PBEsol+DMFT gives V2WC2 (space group R3m) an electronic specific-heat coefficient γ of 9.370 mJ/(mol K²).
PBEsol+DMFT predicts that CoAlGe (space group P4/nmm, no. 129) has an electronic specific-heat coefficient γ of 5.292 mJ/(mol K²).
PBEsol+DMFT gives CaLaRhPt (space group Amm2, no. 38) an electronic specific-heat coefficient γ of 1.924 mJ/(mol K²).
PBEsol+DMFT predicts that diiron boride (Fe2B) (space group I4/mcm, no. 140) (under 3 GPa pressure) has an electronic specific-heat coefficient γ of 34.74 mJ/(mol K²). When Fe2B (I4/mcm) at ambient pressure is measured, the Sommerfeld coefficient is 10.641 mJ/(mol K²).
PBEsol+DMFT predicts that MgPtPd2 (space group P4/mmm, no. 123) has an electronic specific-heat coefficient γ of 7.304 mJ/(mol K²).
PBEsol+DMFT gives ScZrV2As2 (space group I4mm, no. 107) an electronic specific-heat coefficient γ of 6.984 mJ/(mol K²).
PBEsol+DMFT gives TaWCo3Cu (space group R3m) an electronic specific-heat coefficient γ of 32.352 mJ/(mol K²).
PBEsol+DMFT predicts that titanium sesquisulfide (Ti2S3) (space group C2/m, no. 12) has an electronic specific-heat coefficient γ of 10.015 mJ/(mol K²).
PBEsol+DMFT gives Cr2WPt (space group Ama2, no. 40) an electronic specific-heat coefficient γ of 21.452 mJ/(mol K²).
PBEsol+DMFT predicts that Ba2Co3P3 (space group Immm, no. 71) has an electronic specific-heat coefficient γ of 110.96 mJ/(mol K²).
PBEsol+DMFT predicts that Cr2Ru3Rh3Hg4 (space group Pmmm, no. 47) has an electronic specific-heat coefficient γ of 60.55 mJ/(mol K²).
PBEsol+DMFT predicts that MnGa4 (space group Im-3m) has an electronic specific-heat coefficient γ of 18.670 mJ/(mol K²). Experiment gives it a Sommerfeld coefficient of 9.15 mJ/(mol K²) (at low temperatures, by relaxation calorimetry, on several crystals glued together).
PBEsol+DMFT gives NbPt (space group P4/nmm, no. 129) an electronic specific-heat coefficient γ of 3.208 mJ/(mol K²).
PBEsol+DMFT gives Zr2NbN3 (space group Immm, no. 71) an electronic specific-heat coefficient γ of 5.076 mJ/(mol K²).
PBEsol+DMFT predicts that Ti2Ag3 (space group I4/mmm) (at 10 GPa) has an electronic specific-heat coefficient γ of 22.730 mJ/(mol K²).
PBEsol+DMFT gives a (010) slab of NiCo2Se4 (space group C2/m, no. 12) (5.3-Å-thick slab) an electronic specific-heat coefficient γ of 26.502 mJ/(mol K²).
PBEsol+DMFT predicts that Zn3CoN (space group P4/mmm, no. 123) (+2% uniaxial deformation along [001]) has an electronic specific-heat coefficient γ of 11.445 mJ/(mol K²).
PBEsol+DMFT predicts that VNbCN (space group P4/nmm) has an electronic specific-heat coefficient γ of 6.116 mJ/(mol K²).
PBEsol+DMFT gives V2IrNi2Si4 (space group P3m1, no. 156) (+1% uniaxial deformation along [0001]) an electronic specific-heat coefficient γ of 37.809 mJ/(mol K²).
PBEsol+DMFT predicts that Ta2CrRu (space group Fm-3m) has an electronic specific-heat coefficient γ of 3.420 mJ/(mol K²).
PBEsol+DMFT gives CoPt3 (space group Pm-3m, no. 221) (ε = +1% along [001], all other strain components zero) an electronic specific-heat coefficient γ of 80.04 mJ/(mol K²).
PBEsol+DMFT gives a (100) slab of FePdP (space group P4/nmm, no. 129) (9.0-Å-thick slab) an electronic specific-heat coefficient γ of 28.683 mJ/(mol K²).
PBEsol+DMFT predicts that SmCuO3 (space group Pm-3m, no. 221) has an electronic specific-heat coefficient γ of 3.200 mJ/(mol K²).
PBEsol+DMFT predicts that In3Cu2Co2Sb3 (space group P3m1) has an electronic specific-heat coefficient γ of 15.33 mJ/(mol K²).
PBEsol+DMFT gives tetragonal TaRu (under 12 GPa pressure) an electronic specific-heat coefficient γ of 4.738 mJ/(mol K²).
PBEsol+DMFT gives Sc2MnFeCoAl (space group P21/m, no. 11) (periodic 1/1 multilayer) an electronic specific-heat coefficient γ of 63.54 mJ/(mol K²).
PBEsol+DMFT gives RuNi5 (space group Amm2) (+1.2% biaxial strain in the (010) plane) an electronic specific-heat coefficient γ of 65.10 mJ/(mol K²).
PBEsol+DMFT predicts that ReCoB2 (space group Amm2) has an electronic specific-heat coefficient γ of 6.488 mJ/(mol K²).
PBEsol+DMFT predicts that C16H24Br4CuN2 (space group C2) (on the lattice of C16H24Cl4CuN2) (remark: doubtful: the run may have ended in a false, metastable or unconverged electronic or spin state) has an electronic specific-heat coefficient γ of 36.19 mJ/(mol K²).
PBEsol+DMFT gives ZrTiZn4 (space group F-43m, no. 216) (biaxial ε∥ = +0.75%, (001) plane) an electronic specific-heat coefficient γ of 38.034 mJ/(mol K²).
PBEsol+DMFT gives HfFe2B2 (space group I4/mmm, no. 139) an electronic specific-heat coefficient γ of 28.560 mJ/(mol K²).
PBEsol+DMFT predicts that Co2NiAl (space group P4/mmm) has an electronic specific-heat coefficient γ of 40.92 mJ/(mol K²).